[experimental] SrB6 (Pm-3m, 7 atoms per cell): unit-cell volume = 74 Å³
[experimental] NaN3 (R-3m, hexagonal axes, Z = 3, diffraction): unit-cell volume = 175 Å³
[experimental] CrSe (NiAs type, P63/mmc, 4 atoms per cell): unit-cell volume = 70 Å³
[experimental] PuB6 (Pm-3m, Z = 1, single crystal, X-ray diffraction): unit-cell volume = 70 Å³
[experimental] ThC (fcc, Fm-3m, 8 atoms per cell): unit-cell volume = 152 Å³
[experimental] LaAlO3 (Pm-3m, 5 atoms per cell, diffraction): unit-cell volume = 55 Å³
[experimental] Na3BiH8O7 (P-1, Z = 2, diffraction): unit-cell volume = 385 Å³
[experimental] FeBO3 (R-3c, hexagonal axes, Z = 6, diffraction): unit-cell volume = 269 Å³
[experimental] Ce4Te3N2 (Pnma, Z = 4, single crystal, single-crystal X-ray diffraction): unit-cell volume = 993 Å³
[experimental] PuRh3 (Pm-3m, Z = 1, diffraction): unit-cell volume = 66 Å³
[experimental] RbCaF3 (Pm-3m, Z = 1, diffraction): unit-cell volume = 88 Å³
[experimental] BeH4C3N2F3 (C2/c, Z = 8, 223 K, diffraction): unit-cell volume = 959 Å³
[experimental] C18H18ClN3O4 (P1, 44 atoms per cell, 120 K, diffraction): unit-cell volume = 438 Å³
[experimental] TlMo6O17 (P-3m1, Z = 1): unit-cell volume = 375 Å³
[experimental] SrVPO6 (P21/c, 36 atoms per cell, diffraction): unit-cell volume = 455 Å³
[experimental] SmH2 (β (fluorite), Fm-3m, Z = 4, 300 K): unit-cell volume = 156 Å³